CaICl (space group C2/m); rev-vdW-DF2; mean atomic volume 34.1 A^3/atom
Y$_2$Fe$_3$Al (space group R$\bar{3}$m); r2SCAN; mean atomic volume 17.5 A^3/atom
GaB$_3$NPAs$_2$ (space group Cm); r2SCAN; mean atomic volume 12.7 A^3/atom
La$_6$MgCu$_2$ (space group Immm); r2SCAN; mean atomic volume 31.3 A^3/atom
Ce$_2$MgGe$_2$ (space group P4/mbm); r2SCAN; mean atomic volume 24.9 A^3/atom; vs lab value: volume = 24.92 Å³/atom (diffraction)
Ti$_2$Ta$_3$Rh (space group C2/m); r2SCAN; mean atomic volume 16.7 A^3/atom
La$_2$ScNiPt$_2$C$_4$ (space group Cmcm); r2SCAN; mean atomic volume 15.8 A^3/atom
W$_3$Mo$_3$Pt$_2$ (space group P$\bar{4}$m2), -2.4% (001) biaxial strain; PET-OMat-S (machine-learned potential); mean atomic volume 15.5 A^3/atom
Si (space group C2/m), +1.5% (001) biaxial strain; spline MEAM (force field); mean atomic volume 20.8 A^3/atom; vs lab value: unstrained Si (Fd-3m): volume = 20.02 Å³/atom (diffraction)
CaC2-type LuC$_2$; r2SCAN; mean atomic volume 12.9 A^3/atom
Hf$_2$Ge (space group I4/mcm), -0.8% (110) biaxial strain; r2SCAN; mean atomic volume 19.0 A^3/atom
SrZrAu$_2$Zn$_2$ (space group P$\bar{3}$m1); r2SCAN+SOC; mean atomic volume 21.4 A^3/atom
Li$_2$ZnSnTe$_4$ (space group I$\bar{4}$); r2SCAN+rVV10; mean atomic volume 30.9 A^3/atom
P$_3$Se$_3$O$_2$ (space group I4/mmm); rev-vdW-DF2; mean atomic volume 16.3 A^3/atom
Sc$_3$MgZn$_8$ (space group P3m1); r2SCAN; mean atomic volume 16.4 A^3/atom
CsAg$_2$TaS$_4$ (space group Ama2); r2SCAN+rVV10; mean atomic volume 28.1 A^3/atom
TiWCAs (space group P6$_3$mc); PBEsol; mean atomic volume 12.9 A^3/atom
Tl2PbNpS4 (space group P2/m); r2SCAN+rVV10; mean atomic volume 27.2 A^3/atom
CsPu(AsO4)2 (space group P-3); r2SCAN+U; mean atomic volume 18.8 A^3/atom
In$_2$Te$_3$ (space group I4$_1$md); PET-OMat-S (machine-learned potential); mean atomic volume 44.1 A^3/atom; vs lab value: In2Te3 (F-43m): volume = 35.18 Å³/atom (diffraction)
Tl$_2$BaI$_4$ (space group Cmmm); r2SCAN+rVV10; mean atomic volume 47.5 A^3/atom
AuGaI$_4$ (space group I$\bar{4}$); r2SCAN+rVV10; mean atomic volume 37.1 A^3/atom
CaSn$_2$S$_3$ (space group P$\bar{3}$m1); PBEsol; mean atomic volume 23.7 A^3/atom
Na$_4$ScPu$_3$Se$_8$ (space group R$\bar{3}$m); r2SCAN+rVV10; mean atomic volume 25.4 A^3/atom